When KCuSe in P6_3/mmc (temperature: 300) is calculated with PET-OMAD, anharmonic (SCPH), at 300 K (on a structure that the potential relaxed and DFT didn't), the volume at 300 K by SCPH in a learned potential is 23.99 Å³ per atom and the vibrational entropy at 300 K by SCPH in a learned potential is 119.7 J/(mol K). In the lab, KCuSe (P63/mmc) shows a volume of 24.06 Å³/atom (diffraction).
When KCdI3 in Cmcm (temperature: 300) is calculated with PET-OMat, anharmonic (SCPH), at 300 K (on a structure that the potential relaxed and DFT didn't), the volume at 300 K by SCPH in a learned potential is 40.76 Å³ per atom and the vibrational entropy at 300 K by SCPH in a learned potential is 279.0 J/(mol K).
When C14 Laves phase ScTc2 in P63/mmc (temperature: 300) is calculated with PET-OMAD, anharmonic (SCPH), at 300 K, on a structure that the potential relaxed and DFT didn't, the volume at 300 K by SCPH in a learned potential is 16.54 Å³ per atom and the vibrational entropy at 300 K by SCPH in a learned potential is 93.0 J/(mol K).
When calcite-type gallium borate (GaBO3) (temperature: 300) is calculated with PET-MAD, anharmonic (SCPH), at 300 K, on a structure that the potential relaxed and DFT didn't, the volume at 300 K by SCPH in a learned potential is 8.69 Å³ per atom and the vibrational entropy at 300 K by SCPH in a learned potential is 63.0 J/(mol K). Experimentally, it has a volume of 8.53 Å³/atom (100 K, diffraction).